Formula	Space group	experimental value	Method	Mean atomic volume [Å³/atom]
CrSeBr	C2/m, no. 12	-	r2SCAN+rVV10	23.3
M-type hexaferrite BaFe12O19	-	volume = 10.55 Å³/atom (diffraction)	r2SCAN+U	11.0
AgCu2AsS4	Pmn21, no. 31	-	r2SCAN	19.5
NbWMo2B4	Amm2	-	r2SCAN	10.6